compound  space group  expt.  functional  convex hull distance ΔE_hull [meV atom⁻¹]  cohesive energy [eV/atom]  total density of states (TDOS) at EF [per eV per atom]  band value of the electronic specific heat coefficient [mJ/(mol K²)]  ρ_calc [g/cm3]  formation energy with SOC [eV/atom]
PtGe  C2/m, no. 12  PtGe (Pnma): Sommerfeld coefficient = 1.39 mJ/(mol K²) (below 6 K, from the heat capacity, on a polycrystal), formation enthalpy = -91 kJ/mol (by direct synthesis calorimetry)  r²SCAN  100  5.15  0.27  1.28  13.08  -0.338
In2SnGeTe4  P2/m  -  r²SCAN+rVV10  80  3.11  0.42  7.84  6.60  -0.246